Calculated properties

With HSE06 hybrid DFT, we obtain for V₃O₄F₂ (space group P1̄, no. 2) a calculated band gap of 1.76 eV.
Calculations on Sr₃Pd₂O₆ (space group C2/c, no. 15) with r2SCAN meta-GGA yield a bulk-to-shear modulus ratio of 2.02, a compressional wave velocity of 5.40 km s⁻¹, a sound velocity vT (shear mode) of 2.95 km s⁻¹, a mean acoustic wave velocity of 3.29 km s⁻¹, a Debye temp. of 405 K and a κL,min of 1.1 W m-1 K-1.
Calculations on PtU₂S₄ (space group Fdd2, no. 43) with r2SCAN meta-GGA yield an n-type DOS effective mass of 2.9 m0, an effective density of states for electrons at T = 300 K of 1.3e+20 cm⁻³, an E(next same-spin CB) − E(lowest CB) of 0.00 eV, a separation between Ec↑ and Ec↓ of 0.85 eV, a hole effective mass mh* of 3.2 m0 and a hole density-of-states effective mass of 4.2 m0.
Calculations on BaMgZnS₃ (space group Cmcm, no. 63) with r2SCAN meta-GGA yield an rms displacement of Ba along the a axis at 298 K of 0.090 Å, an rms displacement of Ba along the b axis at 298 K of 0.099 Å, a 298 K rms displacement ⟨u_c²⟩^(1/2) of barium atoms of 0.146 Å, an rms displacement of Mg along the a axis at 298 K of 0.108 Å, an rms displacement of Mg along the b axis at 298 K of 0.124 Å and a 298 K rms displacement ⟨u_c²⟩^(1/2) of magnesium atoms of 0.097 Å.
With HSE06 hybrid DFT, we obtain for the O-O pair (Oᵢ–Oᵢ) in α-Al₂O₃ an Eb for Fermi level in the middle of the gap (isolated defects minus complex) of 0.40 eV and an Eb for neutral pair from neutral constituents (isolated defects minus complex) of 0.40 eV.
Calculations on Na3Ta2NbN6 (space group C2/m) with r2SCAN meta-GGA yield a distance to the convex hull of 5 meV/atom, an E_coh per atom of 5.60 eV per atom, a density ρ of 7.07 g/cm^3 and a spin-orbit-corrected formation energy per atom of -1.070 eV per atom.
With r2SCAN meta-GGA, we obtain for YCuGa₅ (space group P4/mmm, no. 123) (remark: metallic, and in good metals electrons carry most of the heat) an electronic thermal conductivity from the Wiedemann–Franz law at 300 K of 35 W m-1 K-1, a bulk-to-shear modulus ratio of 2.21, a compressional wave velocity of 4.37 km s⁻¹, a sound velocity vT (shear mode) of 2.32 km s⁻¹, a mean acoustic wave velocity of 2.59 km s⁻¹, a Debye temp. of 295 K and a κL,min of 0.73 W m-1 K-1.
With r2SCAN meta-GGA, we obtain for La₂Zn₃Ga (space group Fmmm, no. 69) a CIELAB lightness L* of 78, an a* value of -1, a b* (CIELAB color) of 1 and a chroma (C*ab) of 1.
With r²SCAN, against HSE06's band edges, we obtain for Co at the Si position (Co_Si) in Cu₂ZnSiTe₂Se₂ (space group C2, no. 5) a defect PL peak position of 0.82 eV and a defect capture barrier Eb (classical) of 3.36 eV.
Calculations on Bi2TeO6 (space group P21/c) (at 300 K) with r2SCAN meta-GGA yield a median mean free path (MFP) of heat-conducting phonons of 30 nm, a median heat-carrier speed of 1.8 km s⁻¹ and a median phonon scattering time for heat-carrying modes of 14 ps.
With r2SCAN meta-GGA, we obtain for Pd8Al2Sb (space group C2/m) a Drude plasma energy ħΩ_p of 5.01 eV, a r.m.s. Fermi speed of 6.28 ×10⁵ m/s, a resistivity–mean free path product (ρλ) of 13.1 ×10⁻¹⁶ Ω m², a smallest principal plasma frequency of 4.49 eV, a maximum plasma energy ħω_p of 5.46 eV and a resistivity scaling figure of merit ρλ for the best axis of 12.1 ×10⁻¹⁶ Ω m².
With r²SCAN+rVV10, we obtain for RbK₂TlBr₆ (space group R3, no. 146) a zz component of the Rb electric-field-gradient tensor in its principal axis system of 1.77 ×10²¹ V/m², an electric field gradient asymmetry η at the rubidium nucleus of 0.00, a size of the Rb NMR quadrupolar coupling CQ of 5.71 MHz, a highest-frequency Rb NQR line of 2.85 MHz, a zz component of the Tl electric-field-gradient tensor in its principal axis system of -0.26 ×10²¹ V/m² and an electric field gradient asymmetry η at the thallium nucleus of 0.00.
With r²SCAN+U, we obtain for MgNiTiO(PO₄)₂ (space group Pnma, no. 62) a mean Mg Bader volume of 5.8 Å^3, a mean Ni Bader volume of 8.9 Å^3, a mean Ti Bader volume of 6.9 Å^3, a mean P Bader volume of 2.7 Å^3 and a mean O Bader volume of 15.1 Å^3.
With DFT (PBEsol), we obtain for cuprite (Cu₂O) (pressure: 2 GPa) (remark: without LO-TO splitting) a highest-frequency Γ mode without LO–TO splitting of 667 cm-1. Measurements on Cu2O (cuprite, Pn-3m) at ambient pressure find a highest zone-centre phonon of 605 cm⁻¹ (single crystal, infrared reflectance with Kramers-Kronig transformation).
Calculations on S at the F position (S_F) in β-YF₃ (4c site (0.48, 0.25, 0.91)) with r²SCAN with HSE06 band edges (remark: further charges may be stable) yield a trap level Et − Ev (+3/+2) of 2.72 eV, a trap depth Ec − Et (+3/+2) of 7.53 eV, a trap level Et − Ev (+2/+1) of 2.86 eV, a trap depth Ec − Et (+2/+1) of 7.39 eV, a trap level Et − Ev (+1/0) of 3.35 eV and a donor ionization energy (+1/0) of 6.90 eV.
Calculations on Na₂Cd₃(P₂O₇)₂ (space group P1̄, no. 2) with r2SCAN meta-GGA yield an atomic volume of 12.3 Å³ per atom. In the lab, Na2Cd3(P2O7)2 (P-1) shows a volume of 12.42 Å³/atom (diffraction).
With Boltzmann equation in PBEsol, we obtain for AgCuCdSiSe₄ (space group I4̄, no. 82) (temperature: 300) an average phonon thermal conductivity at 300 K from Boltzmann transport with the PBEsol functional of 1.31 W m-1 K-1, a smallest principal value of the PBEsol BTE lattice thermal conductivity tensor at 300 K of 1.16 W m-1 K-1, a lattice thermal conductivity anisotropy κ_max/κ_min at 300 K (PBEsol, BTE) of 1.19, an average fractional linewidth Γ/ω at T = 300 K from the phonon BTE with PBEsol force constants of 3.86 % and a fraction of lattice thermal conductivity due to wave-like tunneling at 300 K from the Boltzmann transport equation with PBEsol of 7.79 %.
With r²SCAN+rVV10 and r²SCAN, we obtain for BaCaZnP2 (space group Cmc21) a largest squared electromechanical coupling factor for thickness-shear vibration of 14.6 %, a largest effective e31 of a substrate-clamped film of 1.26 C/m2 and a largest piezoelectric energy harvesting (PEH) figure of merit of 9.3 GPa.
Calculations on Sr₅Zn₂Sn (space group I4/mcm, no. 140) with r2SCAN meta-GGA yield a zz component of the Zn electric-field-gradient tensor in its principal axis system of -1.73 ×10²¹ V/m², an electric field gradient asymmetry η at the zinc nucleus of 0.17, a size of the Zn NMR quadrupolar coupling CQ of 5.09 MHz and a highest-frequency Zn NQR line of 1.52 MHz.
Calculations on LaNi₃As₂ (space group C2/m, no. 12) with r2SCAN meta-GGA yield a first-neighbor distance r(Ni–As) of 2.29 Å and a first-neighbor distance r(La–As) of 3.08 Å.
Calculations on hole-type charge carriers in MgTe₂O₅ (space group Pbcn, no. 60) with r²SCAN+SOC yield a (S²σ/τ)_max at T = 300 K of 4.6 ×10¹⁰ W/(m K² s), a (S²σ/τ)_max at T = 600 K of 12 ×10¹⁰ W/(m K² s) and a (S²σ/τ)_max at T = 900 K of 21 ×10¹⁰ W/(m K² s).
With r2SCAN meta-GGA, we obtain for La₅Sn₃S (space group P6₃/mcm, no. 193) a ΔEf of -1.28 eV per atom.
Calculations on Y₆PdS₄ (space group Cmcm, no. 63) with r2SCAN meta-GGA yield a ρλ product along the least favorable axis of 53.6 ×10⁻¹⁶ Ω m² and a degree of spin polarization of the current of 2 %.
With MEAM (force field), we obtain for Cr₂Mn (space group Cmcm, no. 63) (remark: without LO-TO splitting) a highest-frequency Γ mode without LO–TO splitting of 246 cm-1.
Calculations on C₁₀H₂₂N₄O₁₀ (space group C2, no. 5) with r²SCAN+rVV10 yield an elastic tensor component C46 of -0.7 GPa.
With r2SCAN meta-GGA, we obtain for Ca₆Ga₂N (space group Fm3̄m, no. 225) a λ at the reflectance dip of 450 nm and a reflectivity at the dip of 37 %.
With N12, we obtain for a neutral Na vacancy (site 1 of 4) in Na4CoO4 (space group P-1) (36-atom cell) (remark: not the ground state) a calculated energy of the lowest unoccupied state relative to the highest occupied state of 0.015 eV.
With r²SCAN+U+rVV10, we obtain for C₄H₁₂CoO₉ (space group Cc, no. 9) a zz component of the Co electric-field-gradient tensor in its principal axis system of -9.61 ×10²¹ V/m², an electric field gradient asymmetry η at the cobalt nucleus of 0.82, a size of the Co NMR quadrupolar coupling CQ of 97.6 MHz and a highest-frequency Co NQR line of 19.4 MHz.
With r²SCAN with HSE06 band edges, we obtain for N at the O position (N_O) in SrCa(CO₃)₂ (space group Pmc2₁, no. 26) (4c site (0.21, 0.49, 0.04)) (remark: further charges may be stable) an acceptor ionization energy (0/-1) of 2.89 eV and a trap depth Ec − Et (0/-1) of 3.90 eV.
With HSE06 hybrid DFT, we obtain for antisite Nb on the Sn sublattice (Nb_Sn) in foordite SnNb₂O₆ (remark: further charges may be stable) a trap level Et − Ev (+3/+2) of 1.09 eV, a trap depth Ec − Et (+3/+2) of 1.41 eV, a trap level Et − Ev (+2/+1) of 1.72 eV and a trap depth Ec − Et (+2/+1) of 0.78 eV.
With r2SCAN meta-GGA, we obtain for Ta₂O₅ (space group Pbam, no. 55) a bulk-to-shear modulus ratio of 1.02, a compressional wave velocity of 2.93 km s⁻¹, a sound velocity vT (shear mode) of 1.91 km s⁻¹, a mean acoustic wave velocity of 2.10 km s⁻¹, a Debye temp. of 241 K and a κL,min of 0.56 W m-1 K-1. As measured, Ta2O5 (phase not stated) has a longitudinal speed of sound of 4.8 km/s (textured polycrystalline sputtered film) and a transverse speed of sound of 2.6 km/s (textured sputtered film, surface acoustic waves).
With r2SCAN meta-GGA, we obtain for Sc₆Ru₅As (space group Immm, no. 71) a DOS at the Fermi level of 0.32 per eV per atom.